{"compound": "Fm-3m PbF2(111) on P4/mmm K2PdCl4(100)", "method": "r²SCAN+rVV10 with HSE06 band edges", "barrier height for holes going from PbF2 to K2PdCl4 [eV]": -1.38, "barrier height for electrons going from K2PdCl4 to PbF2 [eV]": 1.00}
{"compound": "YPtSn", "space_group": "P-62m", "method": "r²SCAN", "4d-projected local density of states at the Fermi level per eV per yttrium atom": 0.37, "5d-projected local density of states at the Fermi level per eV per platinum atom": 0.14, "5s-projected local density of states at the Fermi level per eV per tin atom": 0.026, "5p-projected local density of states at the Fermi level per eV per tin atom": 0.17}
{"compound": "58.9SnO2·30SiO2·11.1Ga2O3 glass", "method": "r²SCAN", "remark": "a learned potential made the glass", "DC dielectric constant": 10.530}
{"compound": "RhVO4", "space_group": "Cmmm", "method": "r²SCAN", "per-atom electron population of the occupied Rh(4d) states": 7.1, "centre of gravity of the occupied Rh 4d states with respect to the Fermi energy [eV]": -3.17, "per-atom electron population of the occupied V(3d) states": 2.9, "centre of gravity of the occupied V 3d states with respect to the Fermi energy [eV]": -4.27, "per-atom electron population of the occupied O(2p) states": 4.8, "centre of gravity of the occupied O 2p states with respect to the Fermi energy [eV]": -4.54}
{"compound": "LaTa2Fe3(110)", "space_group": "P4/mmm", "system": "4.3 Å film", "method": "PBEsol+DMFT", "largest paramagnetic-state d-shell local moment at long times [μB]": 0.901, "highest instantaneous on-site magnetic moment of the d electrons [μB]": 1.976, "quasiparticle mass renormalisation": 1.879}
{"compound": "AsTeS2", "space_group": "P1", "system": "at 300 K", "method": "r²SCAN+rVV10", "C_V/V [MJ/(m³ K)]": 1.31, "third- to second-order force ratio F_3/F_2 in percent at classical thermal displacements": 18}
{"compound": "Tl2W2O7", "space_group": "P-1", "method": "HSE", "calculated direct band gap [eV]": 4.04, "calculated E_g^SOC [eV]": 3.92}
{"compound": "CsRbSe", "space_group": "F-43m", "method": "HSE", "Poisson's ratio (Voigt–Reuss–Hill average)": 0.322, "longitudinal wave speed c_L in a polycrystal [km/s]": 2.489, "S-wave velocity of the polycrystalline material [km/s]": 1.277, "Debye temperature from elastic wave velocities [K]": 117.8}
{"compound": "BaTiO3", "space_group": "C222_1", "system": "free carriers (electrons)", "method": "HSE06 with spin–orbit coupling", "(PF/τ)_max (600 K, abs(S) ≥ 100 μV/K) [×10¹⁰ W/(m K² s)]": 8.3}
{"compound": "Bi2FeSbO8", "space_group": "Cmmm", "method": "r²SCAN+U", "g(E_F) [per eV per atom]": 0.22}
{"compound": "ErPtF7", "space_group": "P2_1/c", "method": "HSE", "remark": "4f levels left out", "calculated E_gap [eV]": 4.60}
{"compound": "HgNi2O3", "space_group": "R-3m", "method": "r²SCAN+U", "shear modulus μ [GPa]": 30, "modulus of elasticity in tension [GPa]": 84}
{"compound": "K2CaMnI6", "space_group": "R-3", "method": "HSE", "calculated direct band gap [eV]": 4.29, "calculated E_g^SOC [eV]": 4.05}
{"compound": "Mg2Cd3Se5", "space_group": "I-4m2", "system": "vacancy on the Mg sublattice (V_Mg)", "method": "r²SCAN+rVV10 with HSE06 band edges", "number of unpaired electrons in the +2 charge state": 0.00, "number of unpaired electrons in the -1 charge state": 1, "number of unpaired electrons in the -2 charge state": 0.00}
{"compound": "ScNbC2", "space_group": "R-3m", "method": "r²SCAN", "density [g/cc]": 5.71, "signed distance to the hull of all other phases (positive above) [meV/atom]": -39, "cohesive energy [eV atom⁻¹]": 7.17, "density of states at the Fermi level [per eV per atom]": 0.13}
{"compound": "RbKCl2F12", "space_group": "R-3", "system": "-1% biaxial strain in the (11-20) plane", "method": "r²SCAN", "ΔE vs. the undeformed cell [meV/atom]": 1.005, "⟨σ_∥⟩ (tension positive) [GPa]": -0.515}
{"compound": "Hf2Co3", "space_group": "Cmce", "method": "r²SCAN with spin–orbit coupling", "m_orb(Hf) for M ∥ c [μB]": -0.002}
{"compound": "Ni2RhIn3(001)", "space_group": "Cmmm", "system": "no spin", "method": "r²SCAN", "electron work function [eV]": 4.28}
{"compound": "C14H10O4", "space_group": "P2/c", "method": "r²SCAN+rVV10", "b-axis hole effective mass [m_0]": 0.80}
{"compound": "KAlSe2", "space_group": "C2/c", "method": "r²SCAN+rVV10", "effective electron mass at 14° to the c direction [m_0]": 0.24, "effective mass of electrons in the plane perpendicular to that direction [m_0]": 0.30}
{"compound": "C13H12ClNO2", "space_group": "P-1", "method": "r²SCAN+rVV10", "mean atomic volume [Å³ per atom]": 9.4}
{"compound": "brucite (Mg(OH)2)", "method": "GGA-PBE", "second-order elastic constant C33 [GPa]": 35.4, "second-order elastic constant C44 [GPa]": 18.4, "second-order elastic constant C66 [GPa]": 52.8, "experimental value": "C33 = 46.3 GPa (brucite, trigonal, single crystal, 300 K, Brillouin scattering), C44 = 21.7 GPa (brucite, trigonal, single crystal, 300 K, Brillouin scattering)"}
{"compound": "Rb2MnHgCl6", "space_group": "I4/mmm", "system": "substitutional Se on the Cl site (Se_Cl), 1 in 18", "method": "GGA-PBEsol", "remark": "not the ground state", "calculated HOMO-LUMO gap [eV]": 0.000}
{"compound": "TiV2C(010)", "space_group": "Cmcm", "system": "4.3 Å film", "method": "GGA-PBEsol", "surface energy σ [J/m²]": 2.67}
{"compound": "Ca2LuReO6", "space_group": "P21/c", "method": "r²SCAN", "absolute value of the nuclear quadrupole coupling constant of lutetium [MHz]": 899, "highest zero-field quadrupole resonance frequency of the Lu nuclei [MHz]": 184, "Re-site V_zz [×10²¹ V/m²]": -20.3, "η_Q(Re)": 0.18, "absolute value of the nuclear quadrupole coupling constant of rhenium [MHz]": 954, "highest zero-field quadrupole resonance frequency of the Re nuclei [MHz]": 284}
{"compound": "Mg2CuGa", "space_group": "P2_1/m", "method": "r²SCAN", "single-crystal elastic constant C11 [GPa]": 118, "single-crystal elastic constant C12 [GPa]": 44.2, "single-crystal elastic constant C13 [GPa]": 39.2, "single-crystal elastic constant C22 [GPa]": 150, "single-crystal elastic constant C23 [GPa]": 29.5, "single-crystal elastic constant C33 [GPa]": 93.1}
{"compound": "ZrTa2C2", "space_group": "Immm", "method": "r²SCAN", "ρλ along the worst axis [×10⁻¹⁶ Ω m²]": 27.5}
{"compound": "Ca2Pd4ZnSn3", "space_group": "P-4m2", "method": "r²SCAN", "absolute value of the nuclear quadrupole coupling constant of zinc [MHz]": 7.46, "highest zero-field quadrupole resonance frequency of the Zn nuclei [MHz]": 2.24}
{"compound": "Zn2MnAl3S8", "space_group": "R-3m", "system": "at 300 K", "method": "r²SCAN", "third- to second-order force ratio F_3/F_2 in percent at classical thermal displacements": 17, "percentage share of four-phonon interactions in the scattering of heat-conducting phonons": 4, "percent of lattice heat conduction due to interband phonon tunneling": 5}
{"compound": "C14H14Cl2HgN2O", "space_group": "P-1", "method": "HSE", "calculated E_gap [eV]": 2.79}
{"compound": "tetragonal Nb3Si2 (110) with an orthorhombic Co2Si (001) overlayer", "method": "r²SCAN+rVV10", "ideal work of separation (W_sep) [J/m²]": 4.77, "shortest nearest-neighbor distance across the interface [angstrom]": 2.19, "contact potential across the interface [eV]": 0.0432}
{"compound": "PuBr3", "space_group": "Cmcm", "system": "two-dimensional structure, 1 layer", "method": "optPBE-vdW", "ΔH_f [eV atom⁻¹]": -1.88}